{"formula": "trigonal In4Al2As5Sb", "sg": "P3m1, no. 156", "xc": "PBEsol0", "calculated largest energy gap near the Fermi level [eV]": 0.494, "calculated energy separation between the highest filled and lowest empty states [eV]": 0.494}
{"formula": "1T-titanium disulphide", "case": "Lu-on-Ti substitution (LuTi), 1 out of 9", "xc": "HSE06+D3(BJ)", "calculated largest energy gap near the Fermi level [eV]": 0.754, "calculated energy separation between the highest filled and lowest empty states [eV]": 0.000, "lab value": "undoped TiS2 (CdI2 type, P-3m1): band gap = 0.3 eV (single crystal)"}
{"formula": "PbGeP2O8", "sg": "C2/c", "case": "neutral Pb-on-P antisite, 48-atom cell", "xc": "HSE06", "calculated largest energy gap near the Fermi level [eV]": 2.441, "calculated energy separation between the highest filled and lowest empty states [eV]": 1.405, "total spin magnetic moment of the cell [μ_B]": 1, "largest local magnetic moment (spin contribution) [μ_B]": 0.474}
{"formula": "tetragonal MgCd6ZnSe8", "sg": "P-42m, no. 111", "case": "Sb-on-Se substitution (SbSe) (next to 3 Cd and 1 Mg), 1 out of 16", "xc": "DD-r2SCANH", "remark": "doubtful", "calculated largest energy gap near the Fermi level [eV]": 0.641, "total spin magnetic moment of the cell [μ_B]": 1, "largest local magnetic moment (spin contribution) [μ_B]": 0.448}
{"formula": "Ga3AlP3As", "sg": "Pm", "case": "Ge substituting for Al, 1 in 4", "xc": "PBEsol", "calculated largest energy gap near the Fermi level [eV]": 0.994, "calculated energy separation between the highest filled and lowest empty states [eV]": 0.000}
{"formula": "monoclinic palladous sulfate", "sg": "C2/c, no. 15", "case": "Te-on-S substitution (TeS), 1 out of 8", "xc": "HSE06", "calculated largest energy gap near the Fermi level [eV]": 3.089, "calculated energy separation between the highest filled and lowest empty states [eV]": 3.089}
{"formula": "Rb2CuAuCl2Br4", "sg": "I4/mmm", "case": "Se substituting for Br, 1 in 12", "xc": "HSE06", "remark": "doubtful", "calculated largest energy gap near the Fermi level [eV]": 1.656}
{"formula": "monoclinic Ge7SSe3Te3", "sg": "Cm, no. 8", "case": "Bi-on-Te substitution (BiTe) (site 2 of 3), 1 out of 12", "xc": "HSE06", "calculated largest energy gap near the Fermi level [eV]": 0.498, "calculated energy separation between the highest filled and lowest empty states [eV]": 0.000}
{"formula": "In2Ga2BAs5", "sg": "Cm", "case": "neutral As vacancy (site 5 of 5), 50-atom cell", "xc": "HSE06", "calculated largest energy gap near the Fermi level [eV]": 0.499, "calculated energy separation between the highest filled and lowest empty states [eV]": 0.000}
{"formula": "NaMnSi2O6 clinopyroxene", "case": "Sn-on-Mn substitution (SnMn), 1 out of 4", "xc": "optPBE-vdW", "remark": "doubtful", "calculated largest energy gap near the Fermi level [eV]": 0.521}
{"formula": "tetradymite-type Sb2SeTe2", "sg": "R-3m", "case": "Al substituting for Sb, 1 in 14", "xc": "rVV10", "calculated largest energy gap near the Fermi level [eV]": 0.228, "calculated energy separation between the highest filled and lowest empty states [eV]": 0.228, "lab value": "undoped Sb2SeTe2 (R-3m): band gap = 0.34 eV (296 K, optical transmission)"}
{"formula": "rhombohedral thallium iodate", "sg": "R3m, no. 160", "case": "neutral vacant I site (VI), supercell of 45 atoms", "xc": "r²SCAN", "calculated largest energy gap near the Fermi level [eV]": 1.405, "calculated energy separation between the highest filled and lowest empty states [eV]": 1.212}